When AlGa4N2As3 (space group R3m) is calculated with r2SCAN+D3(BJ), the mean density of states in a window of roughly ±0.2 eV centred on EF is 0.093 states/eV per atom.
Measurements on ZnSe (F-43m) find a band gap of 2.7 eV (p-type). We ran HSE06 on ZnSe (zinc(II) selenide) and found that its computed minimum vertical band gap is 2.366 eV.
When F vacancy in CaSnF6 (space group Fm-3m) is calculated with r2SCAN with HSE06 band edges, the charge-state transition level (+/0) referenced to the VBM is 5.14 eV, the charge-state transition level (+/0) under the CBM is 2.96 eV, the charge-state transition level (0/-) referenced to the VBM is 6.23 eV and the charge-state transition level (0/-) under the CBM is 1.86 eV.
When a configurationally random alloy of Ti3.5V0.5O7 (space group P1) is calculated with r2SCAN+U, the mean atomic volume is 10.7 Å3/atom.
We ran HSE06 on IrNiAcO6 (space group P312) and found that its computed smallest valence-to-conduction band separation at the same k-point is 1.71 eV.
When Pd3MgLa2Sb4 (space group P-4m2) is calculated with r2SCAN, the minimum Pd–Sb interatomic distance is 2.62 angstrom, the minimum Mg–Sb interatomic distance is 2.80 angstrom and the minimum La–Sb interatomic distance is 3.46 angstrom.
When ZnBeCu4Ge2Se6Te2 (space group Pm) (+1.6% isotropic strain within the (001) plane) is calculated with r2SCAN, the computed E_gap is 0.00 eV.
When melt-quenched amorphous Hf0.56Al0.44O1.78 is calculated with r2SCAN with HSE06's shift (remark: a learned potential made the glass), the computed Tauc gap is 5.683 eV and the real part of the refractive index at 633 nm is 1.956.
When SnBi4S7 (space group P-3m1) (+1.2% uniaxial strain along [11-20]) is calculated with r2SCAN+rVV10, the strain averaged over the two transverse directions is -0.393 %.
We ran r2SCAN+rVV10 on I-42d AgGaS2(110) on I-42d ZnGeP2(110) (remark: this method missed its lab check) and found that its valence band offset of the film with respect to the substrate is -0.57 eV and its conduction band offset of the film with respect to the substrate is -0.39 eV.
We ran r2SCAN on Ca3Ru2O7 (space group Cmc21) and found that its vibrational contribution to the free energy at 50 K is 60 meV/atom, its vibrational contribution to the free energy at 100 K is 58 meV/atom, its vibrational contribution to the free energy at 200 K is 50 meV/atom, its vibrational contribution to the free energy at 298 K is 33 meV/atom, its vibrational contribution to the free energy at 600 K is -55 meV/atom and its vibrational contribution to the free energy at 1000 K is -229 meV/atom.
We ran MS-B86bl on CrCaF6 (space group R-3) and found that its mean density of states in a window of roughly ±0.2 eV centred on EF is 0.941 states/eV per atom, its DOS spin polarization near EF is 100 % and its maximum atom-resolved spin moment is 1.967 μB.
We ran r2SCAN+D3(BJ) on CuCN (cuprous cyanide) (space group R3m) and found that its me* is 0.51 mₑ.
We ran HSE06 + spin-orbit coupling on electrons in InGaAsP (space group R3m) and found that its (S²σ/τ)_max at T = 300 K subject to abs(S) ≥ 100 μV/K is 1.1 ×10¹⁰ W/(m K² s), its (S²σ/τ)_max at T = 600 K subject to abs(S) ≥ 100 μV/K is 3.3 ×10¹⁰ W/(m K² s) and its (S²σ/τ)_max at T = 900 K subject to abs(S) ≥ 100 μV/K is 11 ×10¹⁰ W/(m K² s).
When Pt2Nb (space group Immm) is calculated with r2SCAN, the ωp is 6.33 eV, the root mean square (RMS) electron velocity on the Fermi surface is 6.75 ×10⁵ m/s, the product of electrical resistivity ρ and carrier mean free path λ is 8.70 ×10⁻¹⁶ Ω m², the minimum unscreened plasma frequency is 3.78 eV, the largest principal plasma frequency is 8.42 eV and the electrical resistivity times electron mean free path (ρ·λ) for transport along the best axis is 5.04 ×10⁻¹⁶ Ω m².
When Mn2Pt5Ga (space group Pbam) is calculated with r2SCAN, the shear modulus of elasticity is 74.0 GPa, the tensile modulus is 198 GPa, the Poisson ratio is 0.34, the calculated density is 16.1 g cm⁻³, the hydrostatic bulk modulus is 206 GPa and the elastic anisotropy index Aᵁ is 0.56.
We ran SevenNet-l3i5 (machine-learned potential) on W5Cr2 (space group C2/m) (-2.4% isotropic strain within the (010) plane) and found that its mean atomic volume is 14.8 Å3/atom.
When Sn4Ag2Ni (space group C2/m) is calculated with r2SCAN, the Debye temperature derived from elastic moduli is 234.0 K.
When HfScRu (space group Pmmm) (+0.75% uniaxial strain along [010]) is calculated with MACE-MPA-0 (machine-learned potential), the strain energy is 0.433 meV/atom and the uniaxial tensile stress (negative in compression) is 0.995 GPa.
When the (001) facet of Rh6VTi5 (space group Immm) (film thickness 18.1 Å) is calculated with PBEsol, the mean density of states in a window of roughly ±0.2 eV centred on EF is 0.845 states/eV per atom.
Experiment gives Pb2Pd (I4/mcm) a volume of 22.95 Å³/atom (diffraction). When Pb2Pd (space group I4/mcm) is calculated with HSE06+D3, the mean atomic volume is 22.0 Å3/atom.
We ran r2SCAN+rVV10 on the (001) facet of CuAu-ordered AlInAs2 (top layer a half layer of In, then As) and found that its bulk CBM minus lowest unoccupied surface-state energy is 0.14 eV and its isotropic surface stress f (tensile positive) is 0.4 N/m.
We ran r2SCAN on BeLi2SiS4 (space group I-4) and found that its electric field gradient Vzz at S is 11.6 ×10²¹ V/m², its ηQ(S) is 0.44, its modulus of the sulfur nuclear quadrupole coupling e²Qq/h is 19.4 MHz and its highest zero-field quadrupole resonance frequency of the S nuclei is 10.0 MHz.
Experiment gives PtFe3 (Pm-3m) a volume of 12.97 Å³/atom (diffraction). We ran AM05 on L12 PtFe3 and found that its mean atomic volume is 11.9 Å3/atom.
We ran r2SCAN on Sr3Ga3Ge2TaO14 (space group P321) and found that its frequency of the most intense Raman mode is 520 cm^-1, its strongest Raman peak area as % of total spectral area is 20, its Raman scattering efficiency of the most intense mode is 49 ×10⁻⁹ per cm per sr, its Raman efficiency (total) is 250 ×10⁻⁹ per cm per sr and its directionally averaged high-frequency permittivity is 3.37.
We ran r2SCAN+rVV10 on CsPd2AlGe (space group P4/nmm) and found that its shear modulus of elasticity is 16 GPa and its tensile modulus is 40 GPa.
When TiCu4S4 (space group I-42m) (for T = 300 K) is calculated with r2SCAN, the ω at 50% κph accumulation (100 nm grains) is 52 cm^-1 and the ω at 90% κph accumulation (100 nm grains) is 80 cm^-1.
When La6HfSc2 (space group C2/m) (C2/m order with 33% unlike pairs) is calculated with r2SCAN-L, the mean density of states in a window of roughly ±0.4 eV centred on EF is 1.470 states/eV per atom.
We ran r2SCAN on Ir3Nb2Ta (space group P4/mmm) and found that its modulus of the niobium nuclear quadrupole coupling e²Qq/h is 6.57 MHz.
When Pd5SnAs (space group P4/mmm) is calculated with r2SCAN, the Pd 4d contribution to N(EF) in states per eV per Pd atom is 0.37, the Sn 5s contribution to N(EF) in states per eV per Sn atom is 0.058, the Sn 5p contribution to N(EF) in states per eV per Sn atom is 0.67, the As 4s contribution to N(EF) in states per eV per As atom is 0.10 and the As 4p contribution to N(EF) in states per eV per As atom is 0.47.
When RuAsP (space group P2/m) (for T = 300 K) is calculated with r2SCAN, the lattice thermal conductivity κL in the a direction is 28 W/mK, the κL along b is 29 W/mK and the lattice thermal conductivity along the c axis is 28 W/mK.
We ran r2SCAN on ZnMg2F6 (space group P-3m1) and found that its shear modulus of elasticity is 40.6 GPa, its tensile modulus is 104 GPa, its Poisson ratio is 0.28, its calculated density is 3.75 g cm⁻³, its hydrostatic bulk modulus is 73.4 GPa and its elastic anisotropy index Aᵁ is 0.58.